Formula	Symmetry	Case	Functional	Remark	Result	measured
CsK2Au3Sb2	R-3m	-	HSE06 hybrid DFT	-	unit cell dimension a 6.467 Å; length of lattice vector c 21.96 Å; crystallographic density D_x 6.547 g cm⁻³; average nearest-neighbor distance 3.077 Å	-
tetragonal VCeO4	No. 141	-	HSE06+D3	-	unit cell dimension a 7.328 Å; length of lattice vector c 6.449 Å	a = 7.399, c = 6.482 Å (zircon, powder XRD)
HgSc2SeTe3	P1	-	r2SCAN meta-GGA	-	unit cell dimension a 6.216 Å; lattice parameter b 6.342 Å; length of lattice vector c 7.684 Å; crystallographic density D_x 5.034 g cm⁻³; average nearest-neighbor distance 2.698 Å	-
tetragonal Zn3Pd	No. 139	-	r2SCAN meta-GGA	-	unit cell dimension a 3.710 Å; length of lattice vector c 8.065 Å; crystallographic density D_x 9.052 g cm⁻³; average nearest-neighbor distance 2.623 Å; minimum atomic pair distance r_min 2.623 Å	-
TiRh	P4/mmm	-	r2SCAN meta-GGA	-	unit cell dimension a 2.943 Å; length of lattice vector c 3.402 Å	a = 4.173 Å (CuAu type)
La2FeAlSe6	Fm-3m	-	DFT (PBEsol)	-	unit cell dimension a 9.620 Å; crystallographic density D_x 6.226 g cm⁻³; average nearest-neighbor distance 2.582 Å	-
Pt4Si3Ge	Pm	-2% uniaxial strain along [001]	r2SCAN meta-GGA	-	unit cell dimension a 5.689 Å; lattice parameter b 3.662 Å; length of lattice vector c 5.888 Å; crystallographic density D_x 12.69 g cm⁻³; average nearest-neighbor distance 2.422 Å; shortest Pt–X distance (X in the first shell) 2.398 Å	-
Ba2FePbO6	Fm-3m	at 9 GPa	r2SCAN meta-GGA	not the ground state	unit cell dimension a 8.063 Å; crystallographic density D_x 8.030 g cm⁻³; average nearest-neighbor distance 2.114 Å; shortest Pb–X distance (X in the first shell) 2.130 Å; longest Pb bond length in the first coordination shell 2.130 Å; relative change in volume ΔV/V_0 -5.462 %	-